Calculated properties

Compound & Symmetry & System & Method & Remark & Result & expt. \\
\hline
La$_{2}$CuGa & Pmmn, #59 & - & r²SCAN & metallic, and in good metals electrons carry most of the heat & Wiedemann–Franz electronic thermal conductivity at 300 K 5.6 W/m-K; K/G 2.54; speed of sound (longitudinal) 3.08 km s⁻¹; transverse sound velocity 1.57 km s⁻¹; mean sound speed 1.76 km s⁻¹; Debye temperature θ$_{D}$ 179 K; lower limit of lattice thermal conductivity 0.41 W/m-K & - \\
V4GaC3 & P63/mmc & - & r²SCAN & metallic, and in good metals electrons carry most of the heat & Wiedemann–Franz electronic thermal conductivity at 300 K 22 W/m-K; K/G 1.36; speed of sound (longitudinal) 8.69 km s⁻¹; transverse sound velocity 5.30 km s⁻¹; mean sound speed 5.85 km s⁻¹; Debye temperature θ$_{D}$ 800 K; lower limit of lattice thermal conductivity 2.3 W/m-K & - \\
YRu$_{2}$GeSi & I4mm, #107 & - & r²SCAN & metallic, and in good metals electrons carry most of the heat & Wiedemann–Franz electronic thermal conductivity at 300 K 41 W/m-K; K/G 1.97; speed of sound (longitudinal) 5.80 km s⁻¹; transverse sound velocity 3.19 km s⁻¹; mean sound speed 3.56 km s⁻¹; Debye temperature θ$_{D}$ 411 K; lower limit of lattice thermal conductivity 1.0 W/m-K & - \\
SmPtP & P$\bar{6}$m2, #187 & - & r²SCAN & metallic, and in good metals electrons carry most of the heat & Wiedemann–Franz electronic thermal conductivity at 300 K 20 W/m-K; K/G 2.51; speed of sound (longitudinal) 4.42 km s⁻¹; transverse sound velocity 2.25 km s⁻¹; mean sound speed 2.52 km s⁻¹; Debye temperature θ$_{D}$ 278 K; lower limit of lattice thermal conductivity 0.68 W/m-K & - \\
HfZr$_{3}$Ga$_{2}$ & Fmm2, #42 & - & r²SCAN & metallic, and in good metals electrons carry most of the heat & Wiedemann–Franz electronic thermal conductivity at 300 K 19 W/m-K; K/G 1.85; speed of sound (longitudinal) 4.95 km s⁻¹; transverse sound velocity 2.77 km s⁻¹; mean sound speed 3.09 km s⁻¹; Debye temperature θ$_{D}$ 338 K; lower limit of lattice thermal conductivity 0.79 W/m-K & - \\
Zr$_{3}$RhCu$_{2}$Al$_{3}$ & P$\bar{6}$2m, #189 & - & r²SCAN & metallic, and in good metals electrons carry most of the heat & Wiedemann–Franz electronic thermal conductivity at 300 K 13 W/m-K; K/G 2.05; speed of sound (longitudinal) 5.99 km s⁻¹; transverse sound velocity 3.26 km s⁻¹; mean sound speed 3.63 km s⁻¹; Debye temperature θ$_{D}$ 423 K; lower limit of lattice thermal conductivity 1.1 W/m-K & - \\
fcc Ca & - & - & r²SCAN & metallic, and in good metals electrons carry most of the heat & Wiedemann–Franz electronic thermal conductivity at 300 K 120 W/m-K; K/G 1.95; speed of sound (longitudinal) 4.42 km s⁻¹; transverse sound velocity 2.44 km s⁻¹; mean sound speed 2.72 km s⁻¹; Debye temperature θ$_{D}$ 231 K; lower limit of lattice thermal conductivity 0.42 W/m-K & longitudinal speed of sound = 4180 m/s (α (Cu type, fcc)), transverse speed of sound = 2210 m/s (α (Cu type, fcc)), Debye temperature = 234 K (calorimetric, low-temperature specific heat) \\
LaCu$_{2}$Ge$_{2}$ & I4/mmm, #139 & - & r²SCAN & metallic, and in good metals electrons carry most of the heat & Wiedemann–Franz electronic thermal conductivity at 300 K 49 W/m-K; K/G 1.80; speed of sound (longitudinal) 4.85 km s⁻¹; transverse sound velocity 2.74 km s⁻¹; mean sound speed 3.04 km s⁻¹; Debye temperature θ$_{D}$ 345 K; lower limit of lattice thermal conductivity 0.83 W/m-K & Debye temperature = 350 K (single crystal, calorimetric, low-temperature linear fit of C/T vs T^2) \\
ScAl2B6 & P6/mmm & - & r²SCAN & metallic, and in good metals electrons carry most of the heat & Wiedemann–Franz electronic thermal conductivity at 300 K 63 W/m-K; K/G 1.31; speed of sound (longitudinal) 10.8 km s⁻¹; transverse sound velocity 6.65 km s⁻¹; mean sound speed 7.34 km s⁻¹; Debye temperature θ$_{D}$ 1053 K; lower limit of lattice thermal conductivity 3.1 W/m-K & - \\
LaMg2AuSn & I4mm & - & r²SCAN & metallic, and in good metals electrons carry most of the heat & Wiedemann–Franz electronic thermal conductivity at 300 K 25 W/m-K; K/G 2.15; speed of sound (longitudinal) 3.92 km s⁻¹; transverse sound velocity 2.10 km s⁻¹; mean sound speed 2.34 km s⁻¹; Debye temperature θ$_{D}$ 239 K; lower limit of lattice thermal conductivity 0.53 W/m-K & - \\
NdIr$_{2}$Si$_{2}$ & P4/nmm, #129 & - & r²SCAN & metallic, and in good metals electrons carry most of the heat & Wiedemann–Franz electronic thermal conductivity at 300 K 18 W/m-K; K/G 2.54; speed of sound (longitudinal) 5.00 km s⁻¹; transverse sound velocity 2.54 km s⁻¹; mean sound speed 2.85 km s⁻¹; Debye temperature θ$_{D}$ 329 K; lower limit of lattice thermal conductivity 0.84 W/m-K & - \\
Sc4SnN2S & P-6m2 & - & r²SCAN & metallic, and in good metals electrons carry most of the heat & Wiedemann–Franz electronic thermal conductivity at 300 K 30 W/m-K; K/G 1.42; speed of sound (longitudinal) 7.29 km s⁻¹; transverse sound velocity 4.40 km s⁻¹; mean sound speed 4.86 km s⁻¹; Debye temperature θ$_{D}$ 579 K; lower limit of lattice thermal conductivity 1.4 W/m-K & - \\
Pt7Sb & Fm-3m & - & r²SCAN & metallic, and in good metals electrons carry most of the heat & Wiedemann–Franz electronic thermal conductivity at 300 K 13 W/m-K; K/G 7.20; speed of sound (longitudinal) 3.82 km s⁻¹; transverse sound velocity 1.31 km s⁻¹; mean sound speed 1.49 km s⁻¹; Debye temperature θ$_{D}$ 176 K; lower limit of lattice thermal conductivity 0.57 W/m-K & - \\
Ti$_{2}$Cu & I4/mmm, #139 & absolute temperature 300 K & r²SCAN & metallic, and in good metals electrons carry most of the heat; the lattice part leaves out scattering by electrons, so may be too high & Wiedemann–Franz electronic thermal conductivity at 300 K 28 W/m-K; lattice contribution to the thermal conductivity parallel to a 8.4 W/m-K; phonon thermal conductivity along b 8.4 W/m-K; κ$_{L}$,c 6.8 W/m-K & - \\
Ni3ZnN & Pm-3m & - & r²SCAN & metallic, and in good metals electrons carry most of the heat & Wiedemann–Franz electronic thermal conductivity at 300 K 12 W/m-K; K/G 2.84; speed of sound (longitudinal) 6.22 km s⁻¹; transverse sound velocity 3.05 km s⁻¹; mean sound speed 3.42 km s⁻¹; Debye temperature θ$_{D}$ 467 K; lower limit of lattice thermal conductivity 1.4 W/m-K & Debye temperature = 336 K (calorimetric, specific heat) \\
YNi$_{2}$Al & P6$_{3}$/mmc, #194 & - & r²SCAN & metallic, and in good metals electrons carry most of the heat & Wiedemann–Franz electronic thermal conductivity at 300 K 52 W/m-K; K/G 2.10; speed of sound (longitudinal) 5.23 km s⁻¹; transverse sound velocity 2.82 km s⁻¹; mean sound speed 3.15 km s⁻¹; Debye temperature θ$_{D}$ 368 K; lower limit of lattice thermal conductivity 0.93 W/m-K & - \\
SrCuAuSi2 & I-4m2 & - & r²SCAN & metallic, and in good metals electrons carry most of the heat & Wiedemann–Franz electronic thermal conductivity at 300 K 54 W/m-K; K/G 1.77; speed of sound (longitudinal) 4.80 km s⁻¹; transverse sound velocity 2.72 km s⁻¹; mean sound speed 3.03 km s⁻¹; Debye temperature θ$_{D}$ 340 K; lower limit of lattice thermal conductivity 0.81 W/m-K & - \\
NiAs-type AlP & - & absolute temperature 300 K & r²SCAN & metallic, and in good metals electrons carry most of the heat; the lattice part leaves out scattering by electrons, so may be too high & Wiedemann–Franz electronic thermal conductivity at 300 K 21 W/m-K; intragrain lattice thermal conductivity along a for a grain size of 100 nm 5.6 W/m-K; b-axis lattice thermal conductivity of a single 100 nm grain 5.6 W/m-K; lattice thermal conductivity along the c axis within a single 100 nm grain 7.8 W/m-K & - \\